r²SCAN+rVV10 predicts that K2S3Ti (space group C2/c, monoclinic) has an energy above hull (E_hull) of 0.0 meV per atom, an energy of cohesion of 4.27 eV atom⁻¹ and a calculated density of 2.37 g cm⁻³.
OFR2 gives MoP4TaW2 (space group Amm2, orthorhombic) an electronic density of states near the Fermi level (within about 0.2 eV) of 0.379 states/eV per atom.
HSE06 predicts that a vacant germanium site paired with a hafnium dopant on a germanium site (Va_Ge–Hf_Ge) in hexagonal germanium dioxide (remark: the host may rearrange around Hf_Ge–v_Ge(+1); v_Ge can rearrange into a lower defect) has a pairing energy (Hf_Ge⁺ + Va_Ge⁰ ⇌ (Hf_Ge-Va_Ge)⁺, positive if bound) of 2.20 eV.
r²SCAN+rVV10 gives GaISc (space group P-3m1, trigonal) an E_form of -1.0 eV atom⁻¹.
r²SCAN with HSE06 band edges gives PdSn4/4H-SiC(0001) (remark: this method failed its lab check) an n-type barrier height of 1.54 eV and a p-type barrier height of 1.59 eV.
r²SCAN+rVV10 with HSE06 band edges gives a vacant magnesium site (Va_Mg) in ordered Mg0.25Hg0.75S (space group P-43m, cubic) (growth conditions giving the lowest defect formation energy) an energy of defect formation with the Fermi level at the gap centre of 1.42 eV.
r²SCAN+U predicts that As2CrO8Sr (space group C2/m, monoclinic) has a largest local spin moment inside an integration sphere of 1.73 μB.
r²SCAN predicts that HfGe2/InP(001) has an interfacial energy σ of -0.0926 J/m2.
r²SCAN predicts that Ni2Si2Zr (space group I4/mmm, tetragonal) has a pressure derivative of the highest mode frequency of 5.1 cm-1/GPa, a −d ln ω_max/d ln V of 1.89, a minimum mode Grüneisen parameter for frequencies at or above 50 cm-1 of 1.52 and a K0 of 183 GPa.
PET-OMat-S (machine-learned potential) gives Ti3TaCo4 (space group R-3m) a lowest q = 0 optical phonon frequency ν_opt (minus sign if imaginary) of 84.58 cm^-1.
HSE06 + SOC gives free carriers (electrons) in SrCl2·2H2O (space group C2/c, monoclinic) a Seebeck coefficient S at T = 300 K and doping concentration 1e+18 cm⁻³ of -375 μV/K, a Seebeck coefficient S at T = 300 K and doping concentration 1e+19 cm⁻³ of -187 μV/K and a Seebeck coefficient S at T = 300 K and doping concentration 1e+20 cm⁻³ of -56 μV/K.
r²SCAN predicts that monazite-type calcium selenate (space group P21/c, monoclinic) has an ε∞ of 2.98, an ε_ion of 6.36, an optical refractive index of 1.73, a birefringence δ of 0.052, a below-gap reflectance of 0.071 and an electronic polarizability volume of 7.47 Å³ per formula unit.
HSE06 predicts that FePt4 (space group I4/m, tetragonal) has a calculated energy band gap of 0.0 eV.
DD-r²SCANH with spin-orbit coupling gives K2O6Si2Zn (space group C2221, orthorhombic) a calculated energy band gap of 8.3 eV.
r²SCAN gives Ag3Ca2Sr (space group P4/mmm, tetragonal) a plasma frequency of 5.50 eV, a Fermi-surface rms average of vF of 6.30 ×10⁵ m/s, a ρ0λ product of 11.4 ×10⁻¹⁶ Ω m², a lowest Drude plasma frequency of 5.20 eV, an ωp,max of 5.65 eV and a product of bulk resistivity and mean free path (ρ0λ) along the optimal axis of 10.9 ×10⁻¹⁶ Ω m².
r²SCAN+rVV10 gives AlP(110) (F-43m)/SiO2(100) (P41212) a minimum atom–atom distance between film and substrate of 1.67 angstrom.
r²SCAN+rVV10 predicts that Co2FeAl(110) (Fm-3m)/MgAl2O4(110) (Fd-3m) has a minimum atom–atom distance between film and substrate of 1.88 angstrom and an interface dipole Δ of 0.26 eV.
r²SCAN predicts that Cu5Pt5Sr2 (space group Pmmm, orthorhombic) has a plasma frequency of 3.92 eV, a Fermi-surface rms average of vF of 5.66 ×10⁵ m/s, a ρ0λ product of 19.1 ×10⁻¹⁶ Ω m², a lowest Drude plasma frequency of 3.62 eV, an ωp,max of 4.38 eV and a product of bulk resistivity and mean free path (ρ0λ) along the optimal axis of 17.2 ×10⁻¹⁶ Ω m².
HISS+SOC gives a (010) film of TaWMo2 (about 9 Å thick (on the ordered crystal's own axes), with Ru for the outermost Mo) a calculated energy band gap of 0.0 eV.
r²SCAN+rVV10 gives Mo2Se2TaTe4 (space group R3m, rhombohedral) a G of 28.5 GPa, a Young's modulus E of 69.6 GPa, a ν of 0.22, a calculated density of 7.85 g cm⁻³, a bulk modulus of 34.0 GPa and an A^U of 2.7.
r²SCAN predicts that RhSn2Zr6 (space group P-62m, hexagonal) has a Fermi-level DOS projected onto Zr 4d orbitals (per eV per Zr atom) of 1.07, a Fermi-level DOS projected onto Rh 4d orbitals (per eV per Rh atom) of 0.37, a Fermi-level DOS projected onto Sn 5s orbitals (per eV per Sn atom) of 0.011 and a Fermi-level DOS projected onto Sn 5p orbitals (per eV per Sn atom) of 0.22.
r²SCAN+rVV10 gives PbSe2 (space group I4/mcm) an Im ε_inter at ħω = 0.5 eV of 1.7, an Im ε_inter at ħω = 0.75 eV of 3.6, an Im ε_inter at ħω = 1 eV of 5.2, an Im ε_inter at ħω = 1.25 eV of 6.5, an Im ε_inter at ħω = 1.5 eV of 6.3 and an Im ε_inter at ħω = 2 eV of 7.8.
r²SCAN+rVV10 predicts that K4Pa3PuTe8 (space group R-3m, rhombohedral) has a local magnetic moment on Pa of 1.45 μB and a local magnetic moment on Pu of 5.27 μB.
r²SCAN gives SrNi4GeP2 (space group P4/mmm) a G of 30.6 GPa, a Young's modulus E of 83.6 GPa, a ν of 0.37, a calculated density of 6.10 g cm⁻³, a bulk modulus of 103 GPa and an A^U of 1.3.
HSE06 gives the (311) surface of AuInCr4S8 (space group F-43m) (ending in half a plane of S over Cr, 2 S, S, S and Au, from the bulk band edges) a surface EA of 5.4 eV.
r²SCAN predicts that Be3MgS3Se (space group P3m1, trigonal) has an E_form of -1.2 eV atom⁻¹.
In experiments on CoSi2 (Fm-3m), the volume is 12.87 Å³/atom (diffraction). HSE06 predicts that cobalt disilicide (space group I4/mcm, tetragonal) has a V/N of 12 Å³ per atom.
r²SCAN with HSE06 band edges gives a chromium dopant on a lanthanum site (Cr_La) in A-type lanthanum oxide a ZPL position for hole capture by a center of charge 0 of 3.12 eV, a dFC (hole capture, initial charge state 0) of 1.37 eV, a mean phonon energy ħω for hole capture at q = 0 of 64 meV, a Huang–Rhys factor S (lower bound, hole capture, q = 0) of 21.5, a classical hole capture barrier from the configuration coordinate diagram (initial charge 0) of 0.56 eV and a PL peak position for radiative hole capture by the 0 charge state of 1.76 eV.
r²SCAN+rVV10 gives P2S6Si (space group R3, rhombohedral) an average QTAIM atomic volume of Si of 6.6 Å^3, an average QTAIM atomic volume of P of 11.4 Å^3 and an average QTAIM atomic volume of S of 25.9 Å^3.
LDA gives LaPtSn (space group P-6m2) (-3.6% biaxial strain in the (11-20) plane) an electronic density of states near the Fermi level (within about 0.2 eV) of 0.470 states/eV per atom, a mean magnitude of the group velocity on the Fermi surface of 4.465 10⁵ m/s and a mean in-plane stress (negative in compression) of -5.153 GPa.
r²SCAN predicts that CoGeTb (space group Pnma, orthorhombic) has a size of the Ge NMR quadrupolar coupling CQ of 13.9 MHz and a highest Ge NQR frequency of 2.17 MHz.
r²SCAN predicts that C4Cr2HfTa (space group R-3m, rhombohedral) (remark: doubtful) has a V/N of 10 Å³ per atom.